DFT results

| Crystal | Symmetry | Case | Method | Result | expt. |
|---|---|---|---|---|---|
| rhombohedral Ba₃CdRuO₆ | R3̄c | - | DFT (r2SCAN) | bulk modulus 104 GPa | - |
| SrCa3Cu4 | P3m1 | -2% uniaxial strain along [1-100] | PET-OMAD-S (machine-learned potential) | energy relative to the unstrained cell 1.697 meV/atom; uniaxial stress, positive in tension -1.001 GPa | - |
| monoclinic HfZrTiNi₂Pd₂As₄ | Pm | - | DFT (r2SCAN) | resistivity times mean free path along worst axis 170 ×10⁻¹⁶ Ω m² | - |
| In4BN2As3 | R3m | - | DFT (PBEsol) | energy of formation 0.09 eV per atom | - |
| Na(110) on BaO-ended BaZrO3(001) (cubic perovskite structure) | - | - | r2SCAN+rVV10 with HSE06 band edges | electron barrier 0.839 eV | - |
| InAl3P3Sb | R3m | (11-20) surface, 4.1 Å film | HSEsol | surface ionization energy 6.09 eV | - |
| orthorhombic TiPt₃Cu₂ | Cmmm | - | DFT (r2SCAN) | absorption of a small sphere in water (400 to 700 nm) 9.1 μm²/μm³; absorption of a small sphere in water (700 to 1350 nm) 3.5 μm²/μm³ | - |
| monoclinic CoFeS₄ | P2/m | - | DFT (r2SCAN) | net moment 0.17 μB per atom | - |
| monoclinic Y₅InN₆ | P2/m | - | DFT (r2SCAN) | hole mass (harmonic mean over directions) 0.450 m_e | - |
| hexagonal Ta₂RhGa₃ | P6₃/mmc | - | DFT (r2SCAN) | electrons per atom (filled shells, Ta 5d) 4.0; band centre from the Fermi level (filled shells, Ta 5d) -2.05 eV; electrons per atom (filled shells, Rh 4d) 8.3; band centre from the Fermi level (filled shells, Rh 4d) -3.10 eV; electrons per atom (filled shells, Ga 4s) 0.9; band centre from the Fermi level (filled shells, Ga 4s) -7.84 eV | - |
| triclinic C₁₈H₁₆B₂F₈N₄ | P1̄ | - | r2SCAN+rVV10 | energy above hull 208 meV/atom; cohesive energy 5.15 eV/atom; density 1.71 g/cm³ | - |
| tetragonal germanium dioxide | - | +3.6% shear strain between [001] and [100] | SOGGA | lowest optical phonon at the zone centre (negative if imaginary) 147.8 cm⁻¹; mean electronic relative permittivity 4.390; long-wavelength refractive index (mean over directions) 2.095 | unstrained GeO2 (P42/mnm): electronic permittivity = 4.4 (along c); unstrained GeO2 (tetragonal, rutile, P42/mnm): refractive index = 2.05 |